CdZn3Mg2Se2Te4 [C2] by DFT (PBEsol) → atomic volume 28.4 Å³ per atom
Ag5BiSeS3 [P21] by r2SCAN+rVV10 → atomic volume 21.0 Å³ per atom
L21 AlCo2Mn by PET-OMat-S (machine-learned potential) → atomic volume 11.5 Å³ per atom
Ti2Hf3WC3 [P3m1] by DFT (PBEsol) → atomic volume 14.3 Å³ per atom
Ga2Cd3S6 [Fdd2] by DFT (r2SCAN) → atomic volume 23.4 Å³ per atom
AgRb4Cs3F8 [C2/m] by DFT (r2SCAN) → atomic volume 23.3 Å³ per atom
In7Ag2Ca3 [R-3m] by DFT (r2SCAN) → atomic volume 25.2 Å³ per atom
AuTa3 [P4/mmm] by PET-MAD-S 1.6 (machine-learned potential) → atomic volume 17.7 Å³ per atom; vs observed: AuTa3 (Pm-3n): volume = 17.78 Å³/atom (diffraction)
NbTa2C2 [C2/c] by DFT (r2SCAN) → atomic volume 12.9 Å³ per atom
Ta3Ru [Pm-3n] by DFT (r2SCAN) → atomic volume 16.9 Å³ per atom
LaBaS2Br [P4/nmm] by DFT (PBEsol) → atomic volume 28.5 Å³ per atom
AuKRbAs [Ama2] by HSEsol+SOC → atomic volume 30.3 Å³ per atom
SnY4AsS2 [P2/m] by WC → atomic volume 23.5 Å³ per atom
Rh5TcY2B2 [I4/mmm] by DFT (r2SCAN) → atomic volume 14.7 Å³ per atom
PtCoO2 [R-3m], +1.5% uniaxial strain along [0001] by AM05 → atomic volume 10.2 Å³ per atom
ordered Sn0.5Si0.5O2 [Cmmm], +1% biaxial strain in the (010) plane by OFR2 → atomic volume 10.1 Å³ per atom
BeFeSi [P63/mmc] by DFT (r2SCAN) → atomic volume 9.9 Å³ per atom
Ag2Ba3S4 [C2/m] by DFT (r2SCAN) → atomic volume 26.7 Å³ per atom
ferroelectric LiTaO3 [R3c], at 10 GPa by DFT (r2SCAN) → atomic volume 9.9 Å³ per atom; vs observed: LiTaO3 (R3c) at ambient pressure: volume = 10.57 Å³/atom (293 K, diffraction)
AlCo2Ge [P4/mmm] by DFT (r2SCAN) → atomic volume 11.5 Å³ per atom
Sn6N6TeS2 [P-31m] by PET-MAD-S 1.6 (machine-learned potential) → atomic volume 15.8 Å³ per atom
PbCu2Mg3 [P4/mmm] by PET-OMAD-S (machine-learned potential) → atomic volume 18.5 Å³ per atom
Bi2S2Te [C2/m] by vdW-DF2 → atomic volume 32.5 Å³ per atom
Cs2RbPuF6 [Fm-3m] by DFT (r2SCAN) → atomic volume 23.9 Å³ per atom